Formula & Symmetry & Case & Theory & Remark & Result & measured \\
\hline
AuAgZn2In2 & No. 156 & - & PET-OMat-S (machine-learned potential) & - & C11 83.22 GPa; C12 55.17 GPa; C13 38.59 GPa; C33 35.71 GPa; C44 3.27 GPa & - \\
La4RhPTe2 & No. 10 & - & r2SCAN+rVV10 & - & DOS at the Fermi level (SOC included) 0.81 per eV per atom & - \\
IrIn4 & No. 69 & - & DFT-r2SCAN & - & cell volume per atom 24.5 Å3/atom & - \\
C40H24S2 & P-1 & - & r2SCAN+rVV10 & - & elastic constant C24 0.9 GPa; elastic constant C25 -1.2 GPa; elastic constant C26 4.0 GPa; elastic constant C34 -2.0 GPa; elastic constant C35 5.3 GPa; elastic constant C36 -1.6 GPa & - \\
Ce2PuTaN6 & No. 14 & - & DFT-r2SCAN & - & cell volume per atom 13.5 Å3/atom & - \\
CuFeO2 & No. 194 & ferromagnetic alignment & DFT-r2SCAN & doubtful: it relaxed to a cell whose proportions differ from the given one's by over 8% & cell volume per atom 11.4 Å3/atom & CuFeO2 (R-3m): volume = 11.41 Å³/atom (diffraction) \\
wurtzite ZnS & P63mc & - & optB86b-vdW & - & formation energy from the elements -0.85 eV atom⁻¹ & ZnS (zincblende, F-43m): formation enthalpy = -206 kJ/mol (298.15 K) \\
KVCl6 & R-3 & - & DFT-HSE06 & - & calculated Eg 1.99 eV & - \\
NaAmO2(CO3) & No. 194 & - & DFT-r2SCAN & - & Am local moment 3.41 μB & - \\
CrRh2 & C2/m & - & PBEsol+DMFT & - & largest lasting magnetic moment of any d shell in the paramagnetic regime 0.841 μB; largest unscreened (instantaneous) d-shell local moment 2.296 μB; QP mass enhancement 1.522 & - \\
CaLaMg2Au4 & No. 123 & - & DFT-r2SCAN & - & DOS at the Fermi level (SOC included) 0.50 per eV per atom & - \\
Ti4MoGeSi2 & No. 44 & (001) in-plane biaxial strain of -1.2% & DFT-HSE06 & - & N(E) within ~0.2 eV of EF 0.461 states/eV per atom; strain energy 2.771 meV atom⁻¹; mean in-plane stress (negative in compression) -2.336 GPa & - \\
Pb2SeTe & Pmm2 & +2.4% uniaxial strain along [010], other dimensions held & PET-MAD-S 1.6 (machine-learned potential) & without LO-TO splitting & ω_max(Γ) 91 1/cm & - \\
LiCr5Si8O24 & P-1 & - & r2SCAN+U+rVV10 & - & shear modulus G 31 GPa; Young modulus 79 GPa & - \\
HfSn2O6 & No. 8 & - & DFT-r2SCAN & - & lowest zone-center optical phonon frequency (negative if imaginary) 104.3 1/cm; average electronic part of the relative permittivity 3.943; static refractive index n(0) averaged over directions 1.986 & - \\
ScAg8Zn4 & I4/mmm & - & DFT-r2SCAN & - & ρλ figure of merit along the worst transport axis 12.3 ×10⁻¹⁶ Ω m² & - \\
Rb2KInCl6 & No. 14 & - & r2SCAN+rVV10 & - & mean Bader charge on rubidium atoms 0.88 e; mean Bader charge on potassium atoms 0.85 e; mean Bader charge on indium atoms 1.76 e; mean Bader charge on chlorine atoms -0.73 e & - \\
Rb2PbSn2Se4 & No. 12 & - & r2SCAN+rVV10 & - & cell volume per atom 31.9 Å3/atom & - \\
NiSO4 & Cmcm & - & DFT-HSE06 & - & calculated Eg 5.02 eV & - \\
ScPt2Sn2 & No. 11 & - & DFT-r2SCAN & - & shear modulus G 27.7 GPa; Young modulus 76.2 GPa; ν 0.37; theoretical density 10.8 g/cm^3; modulus of hydrostatic compression 95.7 GPa; A^U 2.0 & - \\
BaAu6Sn2 & No. 123 & - & DFT-r2SCAN & - & mean Bader charge on barium atoms 1.35 e; mean Bader charge on gold atoms -0.33 e; mean Bader charge on tin atoms 0.31 e & - \\
Na6MgS4 & No. 186 & N atom occupying a S lattice site, Wyckoff position 2b at (1/3, 2/3, 0.06), growth conditions that minimize the defect formation energy & r2SCAN with HSE06 band edges & - & defect formation energy at mid-gap 3.07 eV & - \\
VW4Mo & No. 164 & - & DFT-r2SCAN & - & cell volume per atom 15.4 Å3/atom & - \\
Ni3CdN & No. 221 & - & DFT-r2SCAN & - & shear modulus G 73.9 GPa; Young modulus 198 GPa; ν 0.34; theoretical density 9.04 g/cm^3; modulus of hydrostatic compression 203 GPa; A^U 0.11 & - \\